Computed values

compound & symmetry & case & functional & volume per atom [Å³/atom] & measured \\
\hline
AlLa$_{2}$Lu & P4/mmm, #123 & - & r2SCAN meta-GGA & 29.1 & - \\
zincblende gallium arsenide & F$\bar{4}$3m, #216 & (111) in-plane biaxial strain of -4.5% & DFT (PBEsol) & 21.2 & unstrained GaAs (F-43m): volume 22.59 Å³/atom (diffraction) \\
InNaPd$_{2}$ & I4/mmm, #139 & - & r2SCAN meta-GGA & 17.1 & - \\
LiAlSi & P4/nmm & - & DFT (PBE) & 17.8 & LiAlSi (F-43m): volume 17.38 Å³/atom (diffraction) \\
Ga2TeSe & Cm & - & PBE+D3(BJ) & 27.0 & - \\
CaO$_{6}$Os$_{2}$ & R32, #155 & - & r2SCAN meta-GGA & 12.0 & - \\
Li$_{8}$O$_{3}$S & Pm$\bar{3}$m, #221 & - & PET-MAD-S 1.6 (machine-learned potential) & 9.7 & - \\
Cs2P4O11 & P1 & - & r2SCAN meta-GGA & 18.3 & - \\
Cd$_{2}$Se$_{4}$TeZn$_{3}$ & Imm2, #44 & - & DFT (PBE) & 27.1 & - \\
O$_{6}$PbSrV$_{2}$ & I4mm, #107 & - & r2SCAN+U & 12.9 & - \\
GeHKSn & P3m1, #156 & - & HSE06 hybrid DFT & 25.4 & - \\
epsilon-zirconium dihydride & I4/mmm, #139 & under 5 GPa & DFT (PBEsol) & 8.6 & ZrH2 (I4/mmm) at ambient pressure: volume 9.25 Å³/atom (diffraction) \\
Al$_{3}$Pt$_{2}$ & P$\bar{3}$m1, #164 & - & r2SCAN meta-GGA & 15.9 & - \\
pseudobrookite-type magnesium dititanate & - & - & DFT (PBE) & 11.6 & volume 11.37 Å³/atom (diffraction) \\
BeHgS2 & R3m & +2.4% uniaxial strain along [0001] & LAK & 20.6 & - \\
Cl$_{2}$RbTl & Amm2, #38 & - & r2SCAN meta-GGA & 32.1 & - \\